DFT results

NaSi2N3 (P61) | r2SCAN | strain at the best match to GaN(0001) that keeps its symmetry: 0.1 % | smallest cell that fits GaN(0001) within 2%: 26 Å² | strain at the best simple match to GaN(0001) that keeps its symmetry: 0.1 % | strain at the best simple match to GaN(0001): 0.1 %
WMoS₄ (P-3m1) | HSE06 | calculated band gap: 1.32 eV [measured: WMoS4 (alloy, P63/mmc): band gap = 1.4 eV (photoluminescence at ambient conditions)]
MgO (P6₃/mmc), absolute temperature 300 K | r2SCAN | lattice thermal conductivity (a): 24 W/(m K) | lattice thermal conductivity (b): 24 W/(m K) | lattice thermal conductivity (c): 17 W/(m K) [measured: MgO (Fm-3m): thermal conductivity = 60 W/(m K) (295 K), thermal conductivity = 36 W/(m K) (approximate value)]
pyroxene-type BiGaO₃ | G₀W₀@r2SCAN (with r2SCAN's spin-orbit coupling added) | calculated excess of the least direct gap over the band gap by G0W0 with spin-orbit coupling: 0.08 eV
ZrNb₂ (P6₃/mmc) | r2SCAN | plasma frequency: 3.58 eV | rms Fermi velocity: 2.68 ×10⁵ m/s | resistivity times mean free path: 11.2 ×10⁻¹⁶ Ω m² | lowest plasma frequency: 3.42 eV | highest plasma frequency: 3.66 eV | resistivity times mean free path along best axis: 10.7 ×10⁻¹⁶ Ω m²
Sc2FeZnC (P4/mmm) | r2SCAN | shear modulus: 77.3 GPa | Young's modulus: 189 GPa | Poisson ratio: 0.22 | density: 4.84 g/cm³ | hydrostatic bulk modulus: 113 GPa | universal anisotropy index: 0.62
SrS₃(100) surface (P-42₁m), slab thickness = 6.7 Å | PBEsol | surface ionization energy: 5.47 eV
D03-ordered Fe₃Al(100) surface | r2SCAN | surface energy: 2.19 J/m2